Measured properties

| compound | cell volume V [Å³], experimental |
|---|---|
| C18H10Ca2CuO14 (P-1, Z = 1, 296 K, diffraction) | 471.6 |
| C8O4S2 (Pca21, 56 atoms per cell, crystal structure determination) | 821.5 |
| Sr4Re2NiO12 (R-3m, hexagonal axes, 57 atoms per cell, diffraction) | 707.4 |
| BaCeC2O6F (R3m, hexagonal axes, 66 atoms per cell, diffraction) | 855 |
| H2C3Br2N2 (P41212, 72 atoms per cell, 296 K, diffraction) | 1200 |
| TeO2 (Pbca, Z = 8, diffraction) | 361.3 |
| SrGa2 (P6/mmm, Z = 1, Guinier powder XRD) | 77.55 |
| OsO2F3 (Pc, Z = 4, 133 K, diffraction) | 324 |